{"compound": "Sc8Fe3RuPd4", "space_group": "I4/mmm", "system": "at 6 GPa", "method": "PET-MAD-S 1.6 (machine-learned potential)", "cell volume per atom [A^3/atom]": 16}
{"compound": "Ba3In2P4", "space_group": "C2/c", "method": "r2SCAN meta-GGA", "cell volume per atom [A^3/atom]": 30}
{"compound": "monoclinic NaRhF₆", "space_group": "C2/m", "method": "r2SCAN meta-GGA", "cell volume per atom [A^3/atom]": 16}
{"compound": "hexagonal Cu₃Cd₂Zn", "space_group": "P6₃/mmc", "method": "r2SCAN meta-GGA", "cell volume per atom [A^3/atom]": 15}
{"compound": "orthorhombic Hf₃AgAu₂Zn₆", "space_group": "Immm", "method": "r2SCAN meta-GGA", "cell volume per atom [A^3/atom]": 16}
{"compound": "monoclinic Rh₄Ge₃P", "space_group": "Pm", "method": "r2SCAN meta-GGA", "cell volume per atom [A^3/atom]": 15}
{"compound": "SnGeSiO6", "space_group": "P312", "system": "-4.5% biaxial strain in the (0001) plane", "method": "r2SCAN+D3(BJ)-ATM", "cell volume per atom [A^3/atom]": 9}
{"compound": "orthorhombic TiGeSi₂O₈", "space_group": "Immm", "system": "biaxial ε∥ = +0.8%, (001) plane", "method": "r2SCAN meta-GGA", "cell volume per atom [A^3/atom]": 9}
{"compound": "tetragonal Na₂TlNbO₄", "space_group": "I-42m", "method": "DFT-LDA", "cell volume per atom [A^3/atom]": 16}
{"compound": "CsRuIO6", "space_group": "P312", "method": "r2SCAN meta-GGA", "cell volume per atom [A^3/atom]": 18}
{"compound": "trigonal ordered Ga₀.₆₂₅Al₀.₃₇₅Te₀.₁₂₅Se₀.₈₇₅", "space_group": "P3m1", "method": "PET-OMat-S+D3(BJ) (machine-learned potential)", "cell volume per atom [A^3/atom]": 25}
{"compound": "orthorhombic W₅Co", "space_group": "Cmmm", "method": "EAM (force field)", "cell volume per atom [A^3/atom]": 15}
{"compound": "orthorhombic CuOsF₇", "space_group": "Imma", "method": "r2SCAN+U", "cell volume per atom [A^3/atom]": 15}
{"compound": "rhombohedral BeCd₃S₂Se₂", "space_group": "R3m", "method": "OFR2", "cell volume per atom [A^3/atom]": 24}
{"compound": "trigonal CsYSnCl₆", "space_group": "P312", "method": "SevenNet-0 (machine-learned potential)", "cell volume per atom [A^3/atom]": 40}
{"compound": "orthorhombic Ho₂Al₃Ge₄", "space_group": "Cmce", "method": "r2SCAN meta-GGA", "cell volume per atom [A^3/atom]": 19}
{"compound": "rhombohedral LaYSiSe", "space_group": "R3m", "method": "OFR2", "cell volume per atom [A^3/atom]": 26}
{"compound": "trigonal Ru₂Ni", "space_group": "P-3m1", "system": "biaxial ε∥ = +1.6%, (0001) plane", "method": "TM", "cell volume per atom [A^3/atom]": 13}
{"compound": "cubic Al₃Ge", "space_group": "Pm-3m", "method": "DFT (PBEsol)", "cell volume per atom [A^3/atom]": 17}
{"compound": "rhombohedral ordered Sc₀.₂₅In₀.₅Al₀.₂₅N", "space_group": "R-3m", "system": "biaxial ε∥ = +3.6%, (0001) plane", "method": "OFR2", "cell volume per atom [A^3/atom]": 12}
{"compound": "CsCl-type TiIr", "method": "HISS", "cell volume per atom [A^3/atom]": 15, "experiment": "TiIr (P4/mmm): volume 14.74 Å³/atom (diffraction)"}
{"compound": "tetragonal CuAuCdSiTe₄", "space_group": "I-4", "method": "N12", "cell volume per atom [A^3/atom]": 29}
{"compound": "cubic IrIn₂", "space_group": "Fm-3m", "method": "DFT (PBEsol)", "cell volume per atom [A^3/atom]": 21}
{"compound": "trigonal GeSeTe", "space_group": "P3m1", "method": "optB88-vdW", "cell volume per atom [A^3/atom]": 26}
{"compound": "rhombohedral Gd₂Ru₃Pt", "space_group": "R-3m", "method": "HSE06 hybrid DFT", "cell volume per atom [A^3/atom]": 18}
{"compound": "rhombohedral La₂IrAg", "space_group": "R3m", "method": "r2SCAN+rVV10", "cell volume per atom [A^3/atom]": 28}
{"compound": "tetragonal Sr₂IrCu₃Ga₄", "space_group": "P-4m2", "method": "r2SCAN meta-GGA", "cell volume per atom [A^3/atom]": 19}
{"compound": "monoclinic CoV₂Te₆", "space_group": "C2/m", "method": "r2SCAN+rVV10", "cell volume per atom [A^3/atom]": 25}
{"compound": "monoclinic Na₃Er₂TmTe₆", "space_group": "C2/m", "method": "r2SCAN+rVV10", "cell volume per atom [A^3/atom]": 30}
{"compound": "monoclinic V₃O₅", "space_group": "P2/c", "method": "HSE06 hybrid DFT", "cell volume per atom [A^3/atom]": 10, "experiment": "volume 10.24 Å³/atom (diffraction)"}
{"compound": "tetragonal Li₂MoSiN₄", "space_group": "I-4", "method": "r2SCAN meta-GGA", "cell volume per atom [A^3/atom]": 11}
{"compound": "Sn6Si5Ge", "space_group": "Cm", "method": "HSE06 hybrid DFT", "cell volume per atom [A^3/atom]": 27}